Simulation summary

Q: What does DFT-PBEsol give for ordered ZrAuGa₀.₅Al₀.₅ [P-6m2]?
A: The c33 is 143.8 GPa, the c44 is 55.29 GPa, the polarization-averaged intraband plasma energy is 4.293 eV, the ab-plane unscreened plasma frequency is 3.043 eV, the ωp ∥ c is 6.064 eV and the ⟨ρλ⟩ (orientational average) is 10.99 10⁻¹⁶ Ω m².

Task: estimate the r2SCAN+D3 result for BeTe [F-43m].
Answer: c33 104 GPa, c44 54.1 GPa and c66 54.1 GPa

Task: estimate the DFT-HSE06 result for Ta₃CuZn₂ [P4/mmm].
Answer: c33 234.7 GPa, c44 125.4 GPa, VRH Poisson's ratio 0.290, isotropic aggregate VP 4.630 km s⁻¹, isotropic aggregate VS 2.520 km s⁻¹ and θD^el 334.7 K

Task: estimate the optB86b-vdW result for iodargyrite (silver(I) iodide).
Answer: c33 41.7 GPa, c44 3.7 GPa and c66 4.1 GPa
Experimentally, AgI (P63mc) has a C33 of 35.4 GPa (wurtzite, 298 K), a C44 of 3.73 GPa (295 K) and a C66 of 3.99 GPa (wurtzite, 298 K).

Task: estimate the vdW-DF-cx result for ReB₄ (rhenium tetraboride) [P6₃/mmc].
Answer: c33 1012 GPa, c44 176 GPa and c66 220 GPa

Q: What does revTPSS give for rock-salt AgCl [Fm-3m]?
A: The c33 is 71.1 GPa, the c44 is 2.3 GPa and the c66 is 2.3 GPa.
As measured, AgCl (Fm-3m) has a C44 of 6.2 GPa (295 K).

Task: estimate the HSE06+D3(BJ) result for TaPt2SSe5 [P3m1].
Answer: c33 47.81 GPa, c44 36.08 GPa and VRH Poisson's ratio 0.228

Task: estimate the DFT-PBEsol result for ordered Mg₀.₅Hg₀.₅SiSb₂ [I-4].
Answer: c33 63.35 GPa, c44 28.63 GPa, VRH Poisson's ratio 0.311, isotropic aggregate VP 3.823 km s⁻¹, isotropic aggregate VS 2.002 km s⁻¹ and θD^el 214.8 K